compound  space group  case  theory  remark  result  experiment
orthorhombic GaSbO4  No. 65  hole-type charge carriers  HSE06 + SOC  -  Seebeck coefficient at 600 K and a carrier concentration of 1e+18 cm⁻³ 635 μV/K; Seebeck coefficient at 600 K and a carrier concentration of 1e+19 cm⁻³ 438 μV/K; Seebeck coefficient at 600 K and a carrier concentration of 1e+20 cm⁻³ 246 μV/K; Seebeck coefficient at 600 K and a carrier concentration of 1e+21 cm⁻³ 98 μV/K  -
LiBaGaSb2  I-4m2  -  r2SCAN+rVV10  -  Vzz(Sb) -28.0 ×10²¹ V/m²; electric field gradient asymmetry η at the antimony nucleus 0.42; absolute value of the nuclear quadrupole coupling constant of antimony 368 MHz; highest-frequency Sb NQR line 107 MHz  -
triclinic Cu4ZnCdSi2S4Se4  No. 1  -  r2SCAN meta-GGA  -  CBM effective mass 0.18 m_e  -
monoclinic In4SiS4  No. 9  -  r2SCAN and r2SCAN+rVV10  signs depend on the cell's orientation  13 component of the linear electro-optic tensor r -0.79 pm/V; 51 component of the linear electro-optic tensor r -0.66 pm/V; 62 component of the linear electro-optic tensor r -0.38 pm/V; 23 component of the linear electro-optic tensor r 0.12 pm/V  -
rhombohedral YMgRh4Sb2  No. 166  -  r2SCAN meta-GGA  -  absorptive part of the interband relative permittivity at 3 eV 10; absorptive part of the interband relative permittivity at 5 eV 7.2  -
orthorhombic YMoN3  No. 40  T = 600 K  r2SCAN meta-GGA  -  third-order anharmonic force in classically sampled thermal configurations as a percent of the harmonic force 18; percentage share of four-phonon interactions in the scattering of heat-conducting phonons 9; percentage contribution of tunneling to thermal conductivity 15  -
tetragonal Na3WO4  No. 121  -  TM  doubtful: a missing or small moment may come from starting with too little spin, or none  density of electronic states g(E) within roughly 0.2 eV on either side of the Fermi level 0.452 states/eV per atom  -
monoclinic Bi25VO40  No. 5  -  r2SCAN meta-GGA  -  barrier height for polarisation switching, upper bound 77.5 meV atom⁻¹; upper bound to the double-well depth of the polar distortion 77.5 meV atom⁻¹; upper bound on the ideal switching field 136 MV/cm; energy of the nonpolar reference structure relative to the polar phase 77.5 meV atom⁻¹  -
orthorhombic La5Ga2  No. 72  -  r2SCAN meta-GGA  -  bare plasma frequency ωpl 2.46 eV; vF,rms 2.65 ×10⁵ m/s; ρλ 23.1 ×10⁻¹⁶ Ω m²; ωp,min 2.01 eV; maximum plasma energy ħω_p 3.17 eV; ρ × λ (best axis) 15.0 ×10⁻¹⁶ Ω m²  -
orthorhombic BaAg  No. 62  (211) face  r2SCAN+rVV10  -  surface energy σ 0.60 J m⁻²  -
TiC (100) [Fm-3m] on a CoO (100) [Fm-3m] substrate  -  -  r2SCAN+rVV10  this method failed a lab check: work of separation  work of separation W_sep 3.08 J m⁻²  -
ZnTlAsSe  R3m  -  r2SCAN meta-GGA  -  lowest zone-centre optic mode frequency (negative when imaginary) 38.75 cm^-1  -
rutile GeO2  No. 136  -  r2SCAN+D3  -  E_f -1.87 eV/atom  formation enthalpy -580.1 kJ/mol (298.15 K)
orthorhombic Li6NBr3  No. 73  Br interstitial  HSE06 hybrid DFT  -  transition level ε(1+/0) measured from the VBM 1.17 eV; transition level ε(1+/0) measured down from the CBM 2.32 eV; transition level ε(0/1−) measured from the VBM 1.18 eV; transition level ε(0/1−) measured down from the CBM 2.30 eV  -
triclinic In3WO7  No. 1  -  r2SCAN+U  -  CBM effective mass 0.43 m_e  -
orthorhombic MgIr3B4  No. 63  -  r2SCAN meta-GGA  -  Vzz(Mg) 1.29 ×10²¹ V/m²; electric field gradient asymmetry η at the magnesium nucleus 0.04; absolute value of the nuclear quadrupole coupling constant of magnesium 6.21 MHz; highest-frequency Mg NQR line 1.86 MHz  -
tetragonal ordered LaMg0.8Zn0.2  No. 123  -  r2SCAN meta-GGA  -  elastic constant C11 50.9 GPa; elastic constant C12 30.8 GPa; elastic constant C13 29.2 GPa; elastic constant C33 46.2 GPa; elastic constant C44 35.8 GPa; elastic constant C66 35.4 GPa  -
Co(AsF6)2  P-1  -  r2SCAN+U+rVV10  -  elastic constant C44 20.9 GPa; elastic constant C55 19.2 GPa; elastic constant C66 19.5 GPa; elastic constant C14 -4.5 GPa; elastic constant C15 -1.5 GPa; elastic constant C16 -1.9 GPa  -
a-Te0.4Sb0.37Ge0.23  -  -  r2SCAN+rVV10  a learned potential made the glass  harmonic specific heat at 500 K 0.219 J g⁻¹ K⁻¹; harmonic specific heat at 600 K 0.220 J g⁻¹ K⁻¹  -
Na3CeU2Se6  C2/m  -  r2SCAN+rVV10 shifted to the HSE06 gap  -  n(0) 2.93; ε∞ 8.59; n at 589 nm 2.08; long-wavelength birefringence 0.832; refractive-index anisotropy at 589 nm 0.446; direct absorption onset at α = 1 μm⁻¹ 0.90 eV  -
monoclinic CaCuP2O7  No. 14  T = 300 K  r2SCAN meta-GGA  -  Λ_median of heat-carrying phonons 20 nm; median group velocity of heat-carrying phonons 3.2 km s⁻¹; median heat-carrier lifetime 5.3 ps  -
orthorhombic ordered AlAs0.6Sb0.4  No. 44  -  GGA-PBEsol  doubtful  mean electronic dielectric constant ε∞ 10.84; lattice thermal conductivity at 300 K, averaged over x, y and z 26.02 W m-1 K-1; average lattice thermal conductivity of the isotopically pure crystal at 300 K 26.29 W m-1 K-1; directionally averaged long-wavelength refractive index 3.293  -
amorphous Ta93Ti7 oxide  -  -  r2SCAN+rVV10  a learned potential made the glass  harmonic specific heat at 500 K 0.359 J g⁻¹ K⁻¹; harmonic specific heat at 600 K 0.373 J g⁻¹ K⁻¹  -
monoclinic C12H12O2  No. 14  -  r2SCAN+rVV10  -  E_f -0.16 eV/atom  -
Co0.77B0.12P0.11 metallic glass  -  -  r2SCAN meta-GGA  a learned potential made the glass  density ρ 8.15 g/cm³  -
rhombohedral Fe5SiO8  No. 160  species: O2  r2SCAN+U  -  negative of the reaction energy for O2 uptake 4.91 eV per molecule; first-step gravimetric O2 capacity 2.6 %  -
cubic Ba2NiWO6  No. 225  -  r2SCAN+U  -  volume per atom 13.2 Å³/atom  volume 13.12 Å³/atom (diffraction)
monoclinic YBiO4  No. 14  -  r2SCAN meta-GGA  -  square root of the per-axis mean-square displacement (MSD) of Y at 0 K 0.036 Å; square root of the per-axis mean-square displacement (MSD) of Bi at 0 K 0.027 Å; square root of the per-axis mean-square displacement (MSD) of O at 0 K 0.058 Å  -
cubic TiTaCrRh  No. 216  -  r2SCAN meta-GGA  -  absorptive part of the interband relative permittivity at 0.5 eV 45; absorptive part of the interband relative permittivity at 0.75 eV 58; absorptive part of the interband relative permittivity at 1 eV 44; absorptive part of the interband relative permittivity at 1.25 eV 54; absorptive part of the interband relative permittivity at 1.5 eV 36; absorptive part of the interband relative permittivity at 2 eV 46  -
orthorhombic CdGeAsP  No. 24  electrons in the conduction band  HSE06 + SOC  -  Seebeck coefficient at 300 K and a carrier concentration of 1e+18 cm⁻³ -175 μV/K; Seebeck coefficient at 300 K and a carrier concentration of 1e+19 cm⁻³ -55 μV/K  -
CaB2O4-I  -  -  r2SCAN meta-GGA  -  ν of the strongest IR band 1421 cm^-1; IIR of the strongest band 2358 km/mol; sum of IR intensities 5941 km/mol; highest LO frequency of the IR-active modes 1603 cm^-1  -
orthorhombic RbGaH2  No. 62  -  r2SCAN meta-GGA  -  CBM effective mass 0.27 m_e  -